Computed values

| compound | space group | functional | result | expt. |
|---|---|---|---|---|
| Fe2Co | Cmcm | DFT-r2SCAN | Co magnetic moment 1.94 μ_B | - |
| Mn2Ni9Al | P4/mmm | DFT-r2SCAN | Mn magnetic moment 3.52 μ_B; Al magnetic moment -0.05 μ_B | - |
| LiWF6 | P-1, No. 2 | r2SCAN+U | W magnetic moment 0.45 μ_B | - |
| Sc2Ni9Zn | P4/mmm, No. 123 | DFT-r2SCAN | Sc magnetic moment -0.09 μ_B | - |
| Sr2Ca2IrO6 | C2, No. 5 | DFT-r2SCAN | Ir magnetic moment 0.46 μ_B | Sr2Ca2IrO6 (K4CdCl6-derived rhombohedral, R-3): ordered moment 0.66 μB (single crystal, for Ir, single-crystal neutron diffraction refinement) |
| Cs3K2VF9 | C2/m, No. 12 | r2SCAN+U | V magnetic moment 0.79 μ_B | - |
| VRh2Au2 | I4/mmm, No. 139 | DFT-r2SCAN | V magnetic moment 0.82 μ_B; Rh magnetic moment -0.04 μ_B | - |
| BaScO3 | Pm-3m | DFT-r2SCAN | Sc magnetic moment -0.03 μ_B; O magnetic moment 0.34 μ_B | - |
| Li3Cr2US6 | C2/m, No. 12 | DFT-r2SCAN | Cr magnetic moment 3.07 μ_B; U magnetic moment 2.16 μ_B | - |
| RbPuRuO6 | Imma, No. 74 | DFT-r2SCAN | Pu magnetic moment 2.06 μ_B | - |
| FePd5 | R32 | DFT-r2SCAN | Fe magnetic moment 3.61 μ_B | - |
| RhPtCu2 | R-3m, No. 166 | DFT-r2SCAN | Rh magnetic moment 0.41 μ_B; Cu magnetic moment 0.04 μ_B | - |
| Ba2CaNpO6 | P21/c, No. 14 | DFT-r2SCAN | Np magnetic moment 1.01 μ_B | - |
| Na3Pu3SnSe8 | R-3m | r2SCAN+rVV10 | Pu magnetic moment 4.76 μ_B; Sn magnetic moment 0.04 μ_B | - |
| Rb3Ag2CrCl9 | P-3m1, No. 164 | r2SCAN+U+rVV10 | Ag magnetic moment 0.19 μ_B; Cr magnetic moment 2.82 μ_B | - |
| TiMnCoSn | F-43m | DFT-r2SCAN | Ti magnetic moment -0.81 μ_B; Mn magnetic moment 3.41 μ_B; Co magnetic moment 1.63 μ_B | - |
| CuMnSnS4 | Imma, No. 74 | DFT-r2SCAN | Cu magnetic moment -0.08 μ_B; Mn magnetic moment 3.89 μ_B | - |
| Co2OF3 | Cmcm, No. 63 | r2SCAN+U | O magnetic moment 0.34 μ_B | - |
| K2NaMnCl6 | I4/m | r2SCAN+U+rVV10 | Mn magnetic moment 3.76 μ_B | - |
| Co2Ni8Ir | C2/m | DFT-r2SCAN | Co magnetic moment 2.05 μ_B; Ir magnetic moment 0.71 μ_B | - |
| Cu2CoFe3(PO4)6 | P1, No. 1 | r2SCAN+U | Co magnetic moment -3.03 μ_B | - |
| Y2MgSn2 | Immm, No. 71 | DFT-r2SCAN | Y magnetic moment 0.23 μ_B; Mg magnetic moment 0.06 μ_B | - |
| Cs2Hg2F7 | P-1, No. 2 | DFT-r2SCAN | Hg magnetic moment 0.17 μ_B | - |
| Rb2MnBr3Cl | Ama2 | r2SCAN+U+rVV10 | Mn magnetic moment 4.34 μ_B; Cl magnetic moment 0.03 μ_B | - |
| AgMnSe2 | P-3m1 | DFT-r2SCAN | Ag magnetic moment -0.04 μ_B; Mn magnetic moment 4.06 μ_B; Se magnetic moment -0.10 μ_B | - |
| BaSrCa2Rh | P4/mmm, No. 123 | DFT-r2SCAN | Ba magnetic moment 0.21 μ_B; Rh magnetic moment 0.15 μ_B | - |
| Ni9IrZn2 | P4/mmm | DFT-r2SCAN | Ir magnetic moment 0.77 μ_B; Zn magnetic moment -0.04 μ_B | - |